- LaTi$_{0.5}$Pd$_{0.5}$O$_3$ in Pnma, No. 62, configurationally random alloy: r2SCAN+U V/N 13.2 Å³/atom
- SrAg$_2$MnV$_2$O$_8$ in C2/c, No. 15, (001) facet, terminated by half a plane of SrO$_2$, with V beneath, from the bulk band edges: hybrid DFT (HSE06) surface electron affinity χ 2.31 eV
- SrAuScTe$_3$ in P2$_1$/m, No. 11: r2SCAN with spin–orbit coupling (remark: The undoped crystal's own electrons and holes change the coefficient by 10 μV/K or more up to 10¹⁹ per cm³ at 600 K and up to 10¹⁹ at 900 K, and the second set's often at heavier doping and lower temperature too. Those values hang on the gap, and on giving electrons and holes the same relaxation time. r2SCAN usually makes a gap too narrow. HSE06 gives these bands a gap of 0.57 eV) 300 K thermoelectric power (TEP) without doping 110 uV/K, 600 K thermoelectric power (TEP) without doping 43 uV/K, 900 K thermoelectric power (TEP) without doping 15 uV/K
- PdAg$_2$Zn$_3$ in P4/mmm, No. 123: DFT (r2SCAN) elastic constant C$_{11}$ 135 GPa, elastic constant C$_{12}$ 111 GPa, elastic constant C$_{13}$ 114 GPa, elastic constant C$_{33}$ 121 GPa, elastic constant C$_{44}$ 67.0 GPa, elastic constant C$_{66}$ 61.1 GPa
- Li5NBr2 in Immm: r2SCAN+D4 min. optical phonon freq. at Γ (imag. as negative) 83.54 1/cm, ε$_∞$ (isotropic average) 3.466, direction-averaged n(0) 1.862
- ordered In$_{0.125}$Ga$_{0.875}$As in F-43m, No. 216, negative charge carriers (e⁻): HSE06 with spin–orbit coupling thermopower at 600 K for a doping level of 1e+18 cm⁻³ -237 uV/K, thermopower at 600 K for a doping level of 1e+19 cm⁻³ -91 uV/K
- SrCd2P2 in P-3m1: DFT (PBEsol) min. optical phonon freq. at Γ (imag. as negative) 72.34 1/cm
- ScAg$_2$InO$_4$ in P-3m1, No. 164: DFT (PBEsol) CBM effective mass 0.38 mₑ
- Hg$_5$N$_4$ in C2/m, No. 12: r2SCAN+rVV10 V/N 27.6 Å³/atom
- KNa2P3O9 in P-1, (001) surface, ending in O over 2 O, from the bulk band edges: hybrid DFT (HSE06) surface ionization energy 7.86 eV
- K$_2$FeF$_4$ in I4/mmm, No. 139: r2SCAN+U and HSE06 highest LO frequency of the IR-active modes 484 1/cm
- M-type LuTaO4 in C2/c: DFT (r2SCAN) Lu 5d PDOS per atom integrated over occupied states 1.1, mean energy of the filled lutetium 5d states measured from the valence band edge -3.06 eV, Lu 4f PDOS per atom integrated over occupied states 14, mean energy of the filled lutetium 4f states measured from the valence band edge -1.59 eV, Ta 5d PDOS per atom integrated over occupied states 2.4, mean energy of the filled tantalum 5d states measured from the valence band edge -3.60 eV
- spinel ZnIn2O4 in Fd-3m, Mn on Zn's site, in the growth that favours it most: r2SCAN with HSE06 band edges (remark: further charges may be stable; Its formation energy is below zero at every Fermi level, so either the crystal takes up this defect in bulk, or a competing phase that would limit it isn't listed) energy of formation for net charge +5 with the electron chemical potential at the VBM -3.07 eV, energy of formation for net charge +3 with the electron chemical potential at the VBM -4.02 eV, energy of formation for net charge +2 with the electron chemical potential at the VBM -3.04 eV, energy of formation for net charge +1 with the electron chemical potential at the VBM -1.86 eV
- C$_6$H$_4$CdN$_6$O$_8$Pb$_2$ in C2/c, No. 15: r2SCAN with spin–orbit coupling spin-orbit-induced spin splitting in the valence band 0.00 meV, valence-band spin-splitting coefficient α 0.00 eV Å, spin-orbit-induced spin splitting in the conduction band 0.00 meV, conduction-band spin-splitting constant α 0.00 eV Å
- CaLa3Al2 in Pmc21: DFT (r2SCAN) saturation magnetization 0.020 T, DOS spin polarization at E$_F$ 17 %
- Sr$_2$PdInO$_6$ in P2$_1$/c, No. 14: DFT (r2SCAN) B$_0$ 148 GPa
- Ca$_5$Sb$_3$F in I4/mcm, No. 140, for T = 600 K: r2SCAN+rVV10 lattice thermal conductivity 0.72 W/m·K, isotopically pure lattice thermal conductivity 0.72 W/m·K, lattice thermal conductivity κ$_L$ for 100 nm grains 0.67 W/m·K, lattice thermal diffusivity (D$_{lat}$) 0.49 mm²/s, constant-volume heat capacity 1.49 MJ/(m³ K), anharmonic phonon line width in % of frequency (heat-capacity-weighted average) 6.1
- AgZnInTe$_3$ in Cm, No. 8, antisite In on the Zn sublattice: r2SCAN+rVV10 with HSE06 band edges ε(+/0) − E$_v$ 1.01 eV, E$_c$ − ε(+/0) 0.01 eV
- Fd-3m LaMg2(100) on P4/mmm BaNb4O6(001): r2SCAN+rVV10 ideal work of separation 2.27 J/m², d$_{min}$ (film–substrate) 2.15 Å, junction contact potential 0.0841 eV
- BaAgGe3 in I4mm: PET-OMAD-S (machine-learned potential) min. optical phonon freq. at Γ (imag. as negative) 75.04 1/cm
- Nb2AuC in P63/mmc: DFT (r2SCAN) density of states at the Fermi level with spin-orbit coupling 0.53 per eV per atom
- Mg13Mn in C2/m: DFT (r2SCAN) elastic constant C$_{44}$ 22.7 GPa, elastic constant C$_{55}$ 23.9 GPa, elastic constant C$_{66}$ 21.9 GPa, elastic constant C$_{15}$ -2.6 GPa, elastic constant C$_{25}$ 5.8 GPa, elastic constant C$_{35}$ -1.9 GPa
- K2PbHgO4 in P2/m: DFT (r2SCAN) distance to the convex hull 22 meV per atom, atomization energy per atom 3.18 eV atom⁻¹, ρ 7.18 g/cm^3, heat of formation with spin-orbit effects included -1.099 eV atom⁻¹
- Al2SiO5 in C2/c: DD-r2SCANH calculated band gap E$_g$ 9.38 eV; vs experiment: Al2SiO5 (Pnma): band gap 9.1 eV (single crystal, XPS valence edge plus core-level electron energy loss onset)